Simulation summary

According to the study of a molecule's splitting in DFT (r2SCAN, on a path from the gas that only a learned potential relaxed), the (0001) surface of Zr2PbN in P63/mmc (remark: on the Zr side of (0001)) has an energy barrier for dissociating gaseous H2O on the surface (r²SCAN) of 0.00 eV.
At the r2SCAN+U level, LiFeSi2O6 in C2/c shows a Neel temperature of 18 K, a TMF of 26 K, a Weiss temperature θW of -27 K, a magnon energy bandwidth of 3.0 meV, a speed of the fastest magnons of 1.9 km/s and a minimum spin-wave velocity of 0.51 km/s. In experiments on LiFeSi2O6 (P21/c), the Néel temperature is 18.5 K (by muon-spin relaxation, on small single crystals).
At the HSE06 hybrid DFT level, the Be(Al)-H(i) associate in zincblende AlAs in #216 (remark: Be_Al–H_i(-2) is lower with its parts further apart) shows an ε(0/-2) − Ev of 1.71 eV and an Ec − ε(0/-2) of 0.38 eV.
At the r2SCAN+U level, NiPtO4 in #65 (at 600 K) shows a third- to second-order force ratio F3/F2 in percent at classical thermal displacements of 19, a percentage contribution of four-phonon processes to the scattering of heat-carrying phonons of 16 and a wave-like tunneling share of κL in percent of 1.
According to r2SCAN+rVV10, Ta2CoSi2 in #12 has a B0 of 234 GPa.
At the r2SCAN meta-GGA level, Ag2MnSnS4 in #121 (at 300 K) shows a lattice contribution to the thermal conductivity along a within one grain of size 100 nm of 0.95 W m⁻¹ K⁻¹, a κL along b in a single 100 nm grain of 0.95 W m⁻¹ K⁻¹ and a phonon thermal conductivity in the c direction inside one 100 nm grain of 0.51 W m⁻¹ K⁻¹.
According to r2SCAN+rVV10, cubic Laves phase NdMg2(100) on a cubic KCl(100) substrate has a closest atomic contact across the interface of 2.87 Å and an interface dipole of 0.899 eV.
At the r2SCAN meta-GGA level, NbPt2Al in #123 shows a density of states within about 0.2 eV of the Fermi energy of 0.614 states/eV per atom, a mean magnitude of the group velocity on the Fermi surface of 4.354 10⁵ m/s, a direction-averaged Drude plasma frequency of 5.761 eV, a Drude ħω_p (ab-plane component) of 6.110 eV, an intraband plasma frequency ωp (E ∥ c) of 4.989 eV and a directionally averaged resistivity–mean free path product of 9.422 10⁻¹⁶ Ω m².
At the r2SCAN and r2SCAN+rVV10 level, Sr2GeSe2S2 in #40 (remark: signs depend on the cell's orientation) shows an ionic contribution to the electro-optic coefficient r13 of -0.77 pm/V, an ionic contribution to the electro-optic coefficient r42 of 0.19 pm/V, an ionic contribution to the electro-optic coefficient r51 of -0.30 pm/V, an ionic contribution to the electro-optic coefficient r23 of -0.26 pm/V and an ionic contribution to the electro-optic coefficient r33 of 0.19 pm/V.
According to HLE17, CrSCl in #156 (at 6 GPa) has a highest spin moment of any atom of 3.312 μB.
At the PET-OMat-S (machine-learned potential) level, AgFe4MnSe8 in #216 (remark: not the ground state; without LO-TO splitting) shows a maximum zone-center phonon frequency (no LO-TO splitting) of 249 1/cm.
At the r2SCAN meta-GGA level, MgAu2F8 in #82 shows an Au 5d electron count per atom (filled states) of 8.6, an Au 5d-band center vs. VBM (occupied states) of -2.74 eV, a F 2p electron count per atom (filled states) of 5.6 and a F 2p-band center vs. VBM (occupied states) of -2.80 eV.